Calculated properties

Formula, Space group, Method, Result, experiment
AgO₃V, Cmcm, r2SCAN, atomic volume 17 Å³ per atom, AgO3V (C2/c): volume 14.08 Å³/atom (diffraction)
Br₈CrFe₂, Cm, r²SCAN+U+rVV10, hole effective mass along [001] 7.2 m_e, -
Br₃Ir, P3̄1m, r²SCAN+rVV10, electron density-of-states effective mass 3.5 m_e; effective density of states at the conduction band edge at 300 K 1.6e+20 cm⁻³; energy separation between the two lowest conduction bands 0.00 eV; effective mass (holes) 1.7 m_e; valence-band density-of-states effective mass 3.8 m_e; N_V (300 K) 1.9e+20 cm⁻³, -
"YInO₃/Ba₀.₅Sr₀.₅Sn₀.₇₅Ge₀.₂₅O₃, pseudomorphic on Ba₀.₅Sr₀.₅Sn₀.₇₅Ge₀.₂₅O₃(001)", -, a dielectric-dependent hybrid + spin-orbit coupling, valence band offset of YInO₃ with respect to Ba₀.₅Sr₀.₅Sn₀.₇₅Ge₀.₂₅O₃ 0.553 eV; calculated E_g(YInO₃) 4.775 eV; calculated E_g(Ba₀.₅Sr₀.₅Sn₀.₇₅Ge₀.₂₅O₃) 3.193 eV, -